Calculated properties

formula	space group	case	measured	method	result
Ni5Zn7	#47	-	-	r2SCAN	magnetic moment 0.00 μB per atom
NaLiGa2S4	I-4	-	-	HSE06	calculated least direct gap 4.03 eV
Co2Ni2GeSi3	Pm	+2.4% biaxial strain in the (001) plane	-	GFN1-xTB (tight binding)	volume 13.1 Å³ per atom
Ca2AlTaO6	#148	-	-	r2SCAN	volume 11.1 Å³ per atom
Sr3Be4N4Te	#125	-	-	r2SCAN	density 4.39 g/cm³; energy above competing phases 37 meV/atom; cohesive energy 4.82 eV/atom
copper zinc germanium sulfide (Cu2ZnGeS4)	#112	-	-	r2SCAN	formation energy -0.55 eV per atom
titanium dioxide (TiO2)	#152	-	TiO2 (P42/mnm): volume = 10.39 Å³/atom (300 K, diffraction)	rigid-ion Morse (force field)	volume 19.2 Å³ per atom
Na4MoFe2As4	#111	-	-	r2SCAN+rVV10	magnetic moment 0.00 μB per atom